Calculated properties

Within r²SCAN+rVV10, NiAs-type scandium monotelluride is found to have a states at the Fermi level of 0.68 per eV per atom.
Within r²SCAN, trigonal CuNb<sub>2</sub>CS<sub>2</sub> [P3m1, no. 156] is found to have a volume of 15 Å³ per atom.
tetragonal ThCmO<sub>4</sub> [I4<sub>1</sub>/amd, no. 141] was studied in r²SCAN, where its energy above hull equals 22 meV/atom, its cohesive energy equals 7.10 eV/atom, its density equals 10.81 g/cm³, its net moment equals 0.00 μB per formula unit and its formation energy with spin-orbit coupling equals -3.613 eV/atom.
triclinic C<sub>12</sub>H<sub>17</sub>NO<sub>3</sub> [P-1, no. 2] was studied in r²SCAN+rVV10, where its field gradient Vzz (N) equals -5.89 ×10²¹ V/m², its field gradient's asymmetry (N) equals 0.35, its quadrupole coupling size (N) equals 2.91 MHz and its highest NQR line (N) equals 2.44 MHz.
triclinic C<sub>28</sub>H<sub>34</sub>N<sub>8</sub>O<sub>8</sub>S<sub>2</sub> [P-1, no. 2] was studied in r²SCAN+rVV10, where its energy above hull equals 194 meV/atom, its cohesive energy equals 4.79 eV/atom and its density equals 1.49 g/cm³.
Within r²SCAN+rVV10, monoclinic Tm<sub>5</sub>Pt<sub>2</sub> [C2/c, no. 15] is found to have a density of 11.70 g/cm³, an energy above competing phases of 16 meV/atom and a states at Fermi level of 1.04 per eV per atom.
Within HISS, monoclinic C<sub>14</sub>H<sub>18</sub>Au<sub>2</sub>Cl<sub>4</sub>N<sub>2</sub> [C2/m, no. 12] is found to have a calculated band gap of 3.0 eV.
A15 V3Ir [Pm-3n] (-2.4% biaxial strain in the (110) plane) was studied in PBEsol, where its volume equals 13 Å³ per atom. Experiment gives unstrained V3Ir (Pm-3n) a volume of 13.70 Å³/atom (diffraction).
Within r²SCAN+U, monoclinic Ca<sub>2</sub>V<sub>3</sub>O<sub>8</sub> [C2/m, no. 12] is found to have a shear modulus of 57.6 GPa, a Young's modulus of 151 GPa, a Poisson ratio of 0.31, a density of 3.83 g/cm³, a hydrostatic bulk modulus of 130 GPa and a universal anisotropy index of 0.58.
Within optB88-vdW, monoclinic Ti<sub>2</sub>WAl<sub>2</sub> [C2/m, no. 12] (+2.4% biaxial strain in the (001) plane, other dimensions held) is found to have a density of states within about 0.2 eV of the Fermi level of 0.786 states/eV per atom.
amorphous Si56N44 at 2.300 g/cm³ was studied in r²SCAN+rVV10 (remark: a learned potential made the glass), where its Young's modulus equals 147 GPa, its mean bond length equals 1.915 Å, its formation energy equals -0.657 eV/atom and its pressure equals -6.1 GPa.
Within r²SCAN+rVV10, monoclinic Sc<sub>4</sub>Te<sub>4</sub>Se [C2/m, no. 12] is found to have an energy of formation of -1.5 eV per atom.
Sr2FePdO6 [R-3] was studied in r²SCAN+U, where its energy of formation equals -1.9 eV per atom.
Ge on Cu's site in BaCu2GeS4 [P3121] was studied in r²SCAN with HSE06 band edges, where its unpaired electrons (charge +1) equals 0.00, its unpaired electrons (charge 0) equals 1 and its unpaired electrons (charge -1) equals 0.00.
Within r²SCAN, rhombohedral ScGa(BO<sub>3</sub>)<sub>2</sub> [R-3, no. 148] (at 300 K) is found to have a cubic forces at classical thermal displacements percent of harmonic of 13, a four phonon percent of heat carrying phonons scattering of 3 and a tunnelling percent of conductivity of 2.
orthorhombic CoNi<sub>3</sub>As<sub>2</sub> [Ibam, no. 72] was studied in r²SCAN, where its electrons per atom (filled shells, Co 3d) equals 8.0, its band centre from the Fermi level (filled shells, Co 3d) equals -2.22 eV, its electrons per atom (filled shells, Ni 3d) equals 8.9, its band centre from the Fermi level (filled shells, Ni 3d) equals -2.19 eV, its electrons per atom (filled shells, As 4s) equals 1.6 and its band centre from the Fermi level (filled shells, As 4s) equals -12.78 eV.